Calculated properties

With rev-vdW-DF2, we obtain for BeICl in C2/c a crystallographic density D_x of 3.28 g/cm^3.
Experiment gives RbCl (Fm-3m) a volume of 35.63 Å³/atom (diffraction). Calculations on B1 RbCl with r²SCAN yield a mean atomic volume of 36 Å^3/atom.